WAgNi4 (F-43m)
functional: optB88-vdW
atomic volume: 12.4 Å3/atom

ScSe (P63/mmc)
functional: DFT (PBEsol)
atomic volume: 19.7 Å3/atom
observed: ScSe (Fm-3m): volume = 20.09 Å³/atom (diffraction)

PaRu2Au (P4/mmm)
functional: r2SCAN meta-GGA
atomic volume: 17.1 Å3/atom

USb2S6 (C2/m)
functional: r2SCAN+rVV10
atomic volume: 26.1 Å3/atom

La3PtAu2 (Immm)
functional: r2SCAN meta-GGA
atomic volume: 29.1 Å3/atom

BaCu2SnS4 (I222), at 4 GPa
functional: PET-OMat-S (machine-learned potential)
atomic volume: 22.4 Å3/atom

BaSr3H4P4 (Imm2)
functional: DFT-LDA
atomic volume: 21.4 Å3/atom

LiGaSn2O6 (Pnn2)
functional: r2SCAN+rVV10
atomic volume: 11.0 Å3/atom